First-principles data

PBEsol+D3(BJ) run on AlAs (space group #205) finished: volume = 20.3 Å³/atom [observed: AlAs (F-43m): volume 22.67 Å³/atom (diffraction)]